Computed values

At the r²SCAN+D4 level, Hg3Sb2F12 in P-1 shows a cell volume per atom of 17.7 Å3/atom.
According to r²SCAN+D4, LiAsTeS in P1 has a cell volume per atom of 23.7 Å3/atom.
According to r2SCAN, TiMoN in I41md has a cell volume per atom of 12.0 Å3/atom.
At the r²SCAN+rVV10 level, TlAuS2 in P4bm shows a cell volume per atom of 24.3 Å3/atom.
According to PBE, ZrNbCN in P3m1 has a cell volume per atom of 11.7 Å3/atom.
At the HSE06 level, SrBeAsH in P3m1 shows a cell volume per atom of 16.2 Å3/atom.
Experiment gives unstrained FeSe2 (Pnnm) a volume of 16.51 Å³/atom (148 K, diffraction). According to PET-OMat-S (machine-learned potential), marcasite-type iron diselenide (uniaxially strained by +2% along [001]) has a cell volume per atom of 16.8 Å3/atom.
Experiment gives AlN (P63mc) at ambient pressure a volume of 10.43 Å³/atom (diffraction). According to MACE-MPA-0+D3(BJ) (machine-learned potential), wurtzite aluminium nitride (pressurized to 6 GPa) has a cell volume per atom of 10.1 Å3/atom.